cubic B1 Co6 Hf2 [Fm-3m] by DFT-PBEsol -> unit-cell parameter a 7.427 Å, ρ_calc 11.70 g/cm^3, avg. NN distance rNN 2.093 Å, minimum first-shell coordination distance d_min of B 1.940 Å, longest B bond length in the first coordination shell 1.940 Å
tetragonal Ag1 Hf1 [P4/nmm] by vdW-DF2 -> unit-cell parameter a 3.503 Å, unit cell dimension c 6.899 Å
kagome iron germanide by optB86b-vdW -> unit-cell parameter a 4.929 Å, unit cell dimension c 4.020 Å; vs experiment: a = 5.002, c = 4.055 Å
orthorhombic Ga1 Sb3 Sn1 Zn1 [Imm2] by DFT-r2SCAN -> unit-cell parameter a 4.432 Å, lattice parameter b 4.454 Å, unit cell dimension c 18.69 Å
orthorhombic I3 K1 O13 V2 [Ima2] by DFT-PBEsol -> unit-cell parameter a 13.773 Å, lattice parameter b 10.188 Å, unit cell dimension c 7.871 Å; vs experiment: a = 14.136, b = 10.201, c = 8.064 Å (293 K, diffraction, on the paper's own axes)
orthorhombic Al1 Ga3 N2 P2 [Amm2] by DFT-r2SCAN -> unit-cell parameter a 3.505 Å, lattice parameter b 7.063 Å, unit cell dimension c 9.877 Å
tetragonal Mo1 V6 W1 [P4/mmm] by DFT-r2SCAN -> unit-cell parameter a 4.276 Å, unit cell dimension c 6.053 Å, ρ_calc 8.783 g/cm^3, avg. NN distance rNN 2.618 Å
orthorhombic B2 Ba1 Ir1 Rh1 [F222] by DFT-r2SCAN -> unit-cell parameter a 5.543 Å, lattice parameter b 5.544 Å, unit cell dimension c 11.46 Å, ρ_calc 8.563 g/cm^3, avg. NN distance rNN 2.380 Å, average distance between Rh and its 4 nearest neighbours 2.108 Å
monoclinic AsSe (arsenic monoselenide) [P21/c], at 2 GPa by r2SCAN+D3(BJ) -> unit-cell parameter a 6.532 Å, lattice parameter b 13.40 Å, unit cell dimension c 9.664 Å, ρ_calc 5.270 g/cm^3, avg. NN distance rNN 2.385 Å, minimum first-shell coordination distance d_min of Se 2.379 Å; vs experiment: AsSe (monoclinic, P21/c) at ambient pressure: density = 4.811 g/cm³; AsSe (P21/c): a = 6.73 Å (single crystal, single-crystal X-ray diffraction, on the paper's own axes)
monoclinic Li7 Mn5 O12 [P2/m], biaxial ε∥ = -1%, (100) plane by DFT-PBEsol -> unit-cell parameter a 4.877 Å, lattice parameter b 8.348 Å, unit cell dimension c 4.950 Å, ρ_calc 4.476 g/cm^3, avg. NN distance rNN 1.933 Å, minimum first-shell coordination distance d_min of Mn 1.876 Å
cubic Cu3 Li1 S4 Ti1 [P-43m] by optB88-vdW -> unit-cell parameter a 5.497 Å; vs experiment: a = 5.506 Å (single crystal, 293 K, single-crystal X-ray diffraction)
CaLaPt2Ni6B2 [P6/mmm], -2% biaxial strain in the (0001) plane by DFT-r2SCAN -> unit-cell parameter a 5.053 Å, unit cell dimension c 7.127 Å, ρ_calc 9.936 g/cm^3, avg. NN distance rNN 2.255 Å, minimum first-shell coordination distance d_min of La 2.917 Å, longest La bond length in the first coordination shell 2.917 Å
cubic calcium fluoride by LAK -> unit-cell parameter a 5.446 Å; vs experiment: a = 5.45 Å
orthorhombic Ni1 Pt2 [Immm], treated as non-magnetic by DFT-r2SCAN -> unit-cell parameter a 2.716 Å, lattice parameter b 3.656 Å, unit cell dimension c 8.366 Å, ρ_calc 17.95 g/cm^3, avg. NN distance rNN 2.642 Å
perovskite potassium zinc fluoride [Pm-3m] by optB86b-vdW -> unit-cell parameter a 4.075 Å; vs experiment: a = 4.058 Å (cubic perovskite)
trigonal Ge1 Hf1 Ti1 [P31m], point defect Zr_Hf, 1/9 substitution by DFT-r2SCAN -> unit-cell parameter a 7.055 Å, unit cell dimension c 3.696 Å, average bond length at the dopant site (11 nearest neighbors) 2.981 Å, change in average atomic volume 0.290 %
tetragonal Al2 Ir2 Mn1 Ni1 Ti2 [P-4m2], point defect Ag_Ni, 1/4 substitution by DFT-r2SCAN -> unit-cell parameter a 4.230 Å, unit cell dimension c 6.071 Å, average bond length at the dopant site (8 nearest neighbors) 2.673 Å, change in average atomic volume 1.553 %
orthorhombic Al2 Hf1 Zn1 [Cmmm] by DFT-r2SCAN -> unit-cell parameter a 5.719 Å, lattice parameter b 5.722 Å, unit cell dimension c 3.996 Å, ρ_calc 7.565 g/cm^3, avg. NN distance rNN 2.843 Å, average distance between Hf and its 12 nearest neighbours 2.849 Å